{"compound": "Bi4Se7S", "space_group": "Cm", "system": "-0.8% uniaxial strain along [010]", "method": "rev-vdW-DF2", "atomic volume [A^3/atom]": 27.2}
{"compound": "Mg₅In₃", "space_group": "#69", "method": "r²SCAN", "atomic volume [A^3/atom]": 22.5}
{"compound": "CaZn₃In", "space_group": "#107", "method": "GGA-PBEsol", "atomic volume [A^3/atom]": 20.1}
{"compound": "Tl4SiC4", "space_group": "P63mc", "method": "r²SCAN", "atomic volume [A^3/atom]": 17.4}
{"compound": "Cu3NiCr8Se16", "space_group": "R3m", "method": "r²SCAN", "atomic volume [A^3/atom]": 19.9}
{"compound": "mu-Ta₇Co₆", "system": "+2% uniaxial strain along [0001]", "method": "r²SCAN", "atomic volume [A^3/atom]": 14.2}
{"compound": "HfB", "space_group": "#63", "method": "r²SCAN", "atomic volume [A^3/atom]": 12.9}
{"compound": "Fe2Rh6Ir", "space_group": "C2/m", "method": "r²SCAN", "atomic volume [A^3/atom]": 13.6}
{"compound": "ordered ZrPdSn₀.₅Ge₀.₅", "space_group": "#6", "method": "r²SCAN", "atomic volume [A^3/atom]": 20.3}
{"compound": "Sr₁₂RhPd₆", "space_group": "#148", "method": "r²SCAN", "atomic volume [A^3/atom]": 35.3}
{"compound": "Al₅N₂PAs₂", "space_group": "#160", "method": "HSE", "atomic volume [A^3/atom]": 16.9}
{"compound": "HgMnBr₃", "space_group": "#12", "method": "r2SCAN+U+rVV10", "atomic volume [A^3/atom]": 27.8}
{"compound": "Te", "space_group": "R-3", "system": "at 1.5 GPa", "method": "HSE", "atomic volume [A^3/atom]": 33.5, "expt.": "Te (P3121) at ambient pressure: volume = 34.00 Å³/atom (diffraction)"}
{"compound": "TiPtS2Se2", "space_group": "Cm", "method": "PET-MAD-S 1.6+D3(BJ) (machine-learned potential)", "atomic volume [A^3/atom]": 20.4}
{"compound": "CaIn", "space_group": "Pm-3m", "method": "r²SCAN", "atomic volume [A^3/atom]": 28.4}
{"compound": "HfPdSn", "space_group": "P63mc", "method": "r²SCAN", "atomic volume [A^3/atom]": 20.0, "expt.": "HfPdSn (F-43m): volume = 20.83 Å³/atom (diffraction)"}
{"compound": "Li2O", "space_group": "Fm-3m", "method": "r2SCAN0", "atomic volume [A^3/atom]": 7.8, "expt.": "volume = 8.18 Å³/atom (diffraction)"}
{"compound": "BeSe", "space_group": "#136", "method": "r²SCAN", "atomic volume [A^3/atom]": 18.0}
{"compound": "Cs₃Na₂UCl₉", "space_group": "#164", "method": "r2SCAN+U", "atomic volume [A^3/atom]": 32.4}
{"compound": "ordered Cd₀.₅Hg₀.₂₅Zn₀.₂₅Te", "space_group": "#160", "method": "LDA", "atomic volume [A^3/atom]": 32.0}
{"compound": "CsLiOs2O8", "space_group": "C2/m", "method": "r²SCAN", "atomic volume [A^3/atom]": 17.9}
{"compound": "ZnGa2Se4", "space_group": "P-42m", "method": "LDA", "atomic volume [A^3/atom]": 22.8}
{"compound": "Pb₃GeO₅", "space_group": "#4", "method": "r²SCAN", "atomic volume [A^3/atom]": 17.2, "expt.": "volume = 16.69 Å³/atom (diffraction)"}
{"compound": "MgYCuAsP", "space_group": "#156", "system": "2 + 2 superlattice", "method": "vdW-DF2", "atomic volume [A^3/atom]": 21.3}
{"compound": "TiW₄", "space_group": "#12", "method": "r²SCAN", "atomic volume [A^3/atom]": 15.9}
{"compound": "ZrNb₂AlC₂", "space_group": "#166", "method": "r²SCAN", "atomic volume [A^3/atom]": 14.1}
{"compound": "LiAlHO", "space_group": "#6", "method": "r2SCAN+rVV10", "atomic volume [A^3/atom]": 11.7}
{"compound": "Ir₂Sb₃O₆", "space_group": "#14", "system": "no spin", "method": "r2SCAN+rVV10", "atomic volume [A^3/atom]": 12.7}
{"compound": "Bi₈S₉", "space_group": "#166", "method": "r2SCAN+rVV10", "atomic volume [A^3/atom]": 27.2}
{"compound": "Ba₃Cu₂Ga", "space_group": "#63", "method": "r²SCAN", "atomic volume [A^3/atom]": 32.8}
{"compound": "BiTeSe", "space_group": "#12", "method": "r2SCAN+rVV10", "atomic volume [A^3/atom]": 31.1}
{"compound": "YCdCu", "space_group": "#107", "method": "GGA-PBEsol", "atomic volume [A^3/atom]": 20.0}